Computed values

ZnAl$_{2}$GeN$_{4}$ (space group I-42m) by DFT-r2SCAN → calculated band gap 3.4 eV
BaWO$_{2}$F$_{4}$ (space group P2/c) by DFT-r2SCAN → calculated band gap 4.6 eV
(110)-oriented MoGeSi surface (space group P4/mmm), 9.2 Å thick film by DFT-HSE06 → calculated band gap 0.0 eV
TlAlSn$_{2}$F$_{8}$ (space group P-1) by DFT-r2SCAN → calculated band gap 3.6 eV
tetragonal GeP (space group I4mm), (110) surface, 5.0 Å film by DFT-HSE06 → calculated band gap 0.0 eV [measured: bulk GeP (C2/m): band gap 0.9 eV]
Ag$_{4}$AuSb (space group Pm) by DFT-HSE06 → calculated band gap 0.0 eV
(100)-oriented BaNbRhAs$_{2}$ surface (space group I-4m2), 6.1 Å thick film by DFT-HSE06 → calculated band gap 0.0 eV
BaCuP$_{2}$O$_{7}$ (space group P-1) by DFT-r2SCAN → calculated band gap 1.8 eV
TaPtS$_{2}$Te$_{2}$ (space group P2/m) by r²SCAN+rVV10 → calculated band gap 0.0 eV
BaIrO$_{3}$ (barium iridate) (space group P6$_{3}$mc), (10-10) surface plane, 9.9 Å thick film by HISS (remark: doubtful) → calculated band gap 0.3 eV [measured: bulk BaIrO3 (9R, C2/m): optical gap 0.15 eV (single crystal, approximate, gap opening below the 180 K magnetic transition)]
SrLaAu$_{2}$P$_{2}$ (space group P-3m1), under uniaxial strain of -3.6% in the [11-20] direction, other dimensions fixed by DFT-PBEsol → calculated band gap 0.0 eV
PbSiS₂Se₂ (space group C2) by r²SCAN0 → calculated band gap 2.1 eV